Calculated properties

CaAs$_{2}$O$_{6}$ (P6$_{3}$/mcm, hexagonal)
functional: r²SCAN
isochoric heat capacity (50 K): 14.4 J/(mol K)
isochoric heat capacity (100 K): 49.5 J/(mol K)
isochoric heat capacity (200 K): 112.5 J/(mol K)
isochoric heat capacity (298 K): 153.9 J/(mol K)
isochoric heat capacity (600 K): 201.6 J/(mol K)
isochoric heat capacity (1000 K): 216.0 J/(mol K)

Na$_{4}$CaFe$_{3}$P$_{4}$O$_{16}$ (P2$_{1}$/c, monoclinic)
functional: a learned potential, harmonic, at constant volume, without any electrons' part, on a structure that the potential relaxed and DFT didn't
harmonic heat capacity at 298 K by a learned potential: 487 J/(mol K)

RuTe2 (Pa-3)
functional: r²SCAN
vibrational entropy (50 K): 7.2 J/(mol K)
vibrational entropy (100 K): 30.0 J/(mol K)
vibrational entropy (200 K): 70.5 J/(mol K)
vibrational entropy (298 K): 97.8 J/(mol K)
vibrational entropy (600 K): 148.8 J/(mol K)
vibrational entropy (1000 K): 186.6 J/(mol K)
experimental value: standard entropy 94.95 J/(mol K) (powder, 298.15 K, adiabatic calorimetry)

Y$_{4}$Ga$_{3}$Sn (Imm2, orthorhombic)
functional: r²SCAN
energy above hull: 21 meV/atom
cohesive energy: 4.31 eV/atom
states at Fermi level: 0.59 per eV per atom
unenhanced Sommerfeld coefficient: 11.12 mJ/(mol K²)
density: 5.73 g/cm³
formation energy with spin-orbit coupling: -0.781 eV/atom

Au$_{3}$Sn$_{4}$ (C2/m, monoclinic)
functional: r²SCAN
energy above hull: 23 meV/atom
cohesive energy: 3.43 eV/atom
states at Fermi level: 0.34 per eV per atom
unenhanced Sommerfeld coefficient: 5.67 mJ/(mol K²)
density: 10.54 g/cm³
formation energy with spin-orbit coupling: -0.105 eV/atom

BaAg5Ga2 (Immm)
functional: r²SCAN
energy above hull: 77 meV/atom
cohesive energy: 2.90 eV/atom
states at Fermi level: 0.43 per eV per atom
unenhanced Sommerfeld coefficient: 8.08 mJ/(mol K²)
density: 7.90 g/cm³

Fe2HfIn (Pmma)
functional: r²SCAN
energy above hull: 102 meV/atom
cohesive energy: 4.63 eV/atom
states at Fermi level: 0.53 per eV per atom
unenhanced Sommerfeld coefficient: 5.04 mJ/(mol K²)
density: 10.05 g/cm³
formation energy with spin-orbit coupling: -0.106 eV/atom

Pt$_{6}$Ni$_{5}$Si(010) slab (Cmmm, orthorhombic), 11.5 Å thin film
functional: PBEsol+DMFT
electronic heat capacity coefficient γ: 102.85 mJ/(mol K²)

Sr$_{3}$Cu$_{2}$Fe$_{2}$O$_{5}$S$_{2}$ (I4/mmm, tetragonal)
functional: r²SCAN
vibrational entropy (50 K): 39 J/(mol K)
vibrational entropy (100 K): 125 J/(mol K)
vibrational entropy (200 K): 277 J/(mol K)
vibrational entropy (298 K): 391 J/(mol K)
vibrational entropy (600 K): 616 J/(mol K)
vibrational entropy (1000 K): 791 J/(mol K)

pure Ni$_{3}$Ga$_{7}$
functional: r²SCAN
volume change on forming from the elements: -11.9 %
heat of formation: -296 kJ/mol
energy above competing phases: 13 kJ/mol

palladium ditelluride (P$\bar{3}$m1, trigonal)
functional: PBEsol + SOC
superconducting gap: 0.15 meV
gap spread: 60 %
London penetration depth: 46 nm
coherence length: 630 nm
Sommerfeld coefficient with phonon enhancement: 5.6 mJ/(K² mol of formula units)
states of both spins at Fermi level: 0.52 per eV per atom
experimental value: Sommerfeld coefficient 6 mJ/(mol K²) (from 0.4 to 3 K, from the normal state's heat capacity, on a single crystal)

CrSnAsO$_{6}$ (P4$_{2}$nm, tetragonal)
functional: r2SCAN+U
vibrational entropy (50 K): 3.6 J/(mol K)
vibrational entropy (100 K): 22.5 J/(mol K)
vibrational entropy (200 K): 77.4 J/(mol K)
vibrational entropy (298 K): 132.3 J/(mol K)
vibrational entropy (600 K): 260.1 J/(mol K)
vibrational entropy (1000 K): 367.2 J/(mol K)

La$_{6}$Sn$_{2}$SbTe$_{3}$ (C2/m, monoclinic)
functional: r2SCAN+rVV10
energy above hull: 5 meV/atom
cohesive energy: 5.09 eV/atom
states at Fermi level: 0.24 per eV per atom
unenhanced Sommerfeld coefficient: 7.0 mJ/(mol K²)
density: 6.26 g/cm³
formation energy with spin-orbit coupling: -1.535 eV/atom

TaFe$_{4}$Au (F$\bar{4}$3m, cubic)
functional: r²SCAN
energy above hull: 29 meV/atom
cohesive energy: 5.03 eV/atom
states at Fermi level: 1.15 per eV per atom
unenhanced Sommerfeld coefficient: 16.32 mJ/(mol K²)
density: 12.39 g/cm³
formation energy with spin-orbit coupling: -0.033 eV/atom

IrGe (Pnma, orthorhombic)
functional: r2SCAN, harmonic
vibrational entropy at 298 K by r2SCAN: 71.8 J/(mol K)
highest phonon at Γ without the LO shift by r2SCAN: 263 cm⁻¹
most imaginary phonon (negative, or 0 if there is none) by r2SCAN: 0 cm⁻¹
lowest optical phonon at Γ (negative if imaginary) by r2SCAN: 68 cm⁻¹
mean phonon frequency by r2SCAN: 155 cm⁻¹
zero-point energy by r2SCAN: 28.8 meV per atom

NiZnAs (P4/nmm, tetragonal)
functional: PBEsol+DMFT
electronic heat capacity coefficient γ: 3.438 mJ/(mol K²)

Y$_{2}$Mn$_{2}$Ge$_{2}$C (C2/m, monoclinic)
functional: r²SCAN
energy above hull: 0.0 meV/atom
cohesive energy: 4.96 eV/atom
states at Fermi level: 0.41 per eV per atom
unenhanced Sommerfeld coefficient: 6.72 mJ/(mol K²)
density: 6.12 g/cm³

HfNi2Si2 (I4/mmm), -0.5% uniaxial strain along [110]
functional: PBEsol+DMFT
electronic heat capacity coefficient γ: 5.685 mJ/(mol K²)

amorphous Al$_{17.4}$Ge$_{14.5}$Zr$_{4.3}$O$_{63.8}$
functional: r2SCAN+rVV10
remark: a learned potential made the glass
vibrational entropy at 300 K: 1.89 k_B per atom
zero-point energy: 83.4 meV/atom

CaCu$_{2}$AgAl$_{2}$ (Cmmm, orthorhombic)
functional: r²SCAN
energy above hull: 47 meV/atom
cohesive energy: 3.61 eV/atom
states at Fermi level: 0.25 per eV per atom
unenhanced Sommerfeld coefficient: 3.54 mJ/(mol K²)
density: 5.29 g/cm³

ScRhPtSn (I$\bar{4}$m2, tetragonal)
functional: PBEsol+DMFT
electronic heat capacity coefficient γ: 3.060 mJ/(mol K²)

La$_{3}$AgSn (C2/m, monoclinic)
functional: r²SCAN
energy above hull: 87 meV/atom
cohesive energy: 4.05 eV/atom
states at Fermi level: 0.83 per eV per atom
unenhanced Sommerfeld coefficient: 9.80 mJ/(mol K²)
density: 6.85 g/cm³
formation energy with spin-orbit coupling: -0.467 eV/atom

SrIn$_{2}$ (P6$_{3}$/mmc, hexagonal)
functional: r²SCAN
energy above hull: 0.0 meV/atom
cohesive energy: 2.82 eV/atom
states at Fermi level: 0.11 per eV per atom
unenhanced Sommerfeld coefficient: 0.78 mJ/(mol K²)
density: 5.90 g/cm³

cotunnite-type europium(II) chloride (EuCl2)
functional: r2SCAN+rVV10
vibrational entropy (50 K): 17.7 J/(mol K)
vibrational entropy (100 K): 46.5 J/(mol K)
vibrational entropy (200 K): 89.7 J/(mol K)
vibrational entropy (298 K): 117.6 J/(mol K)
vibrational entropy (600 K): 168.9 J/(mol K)
vibrational entropy (1000 K): 206.7 J/(mol K)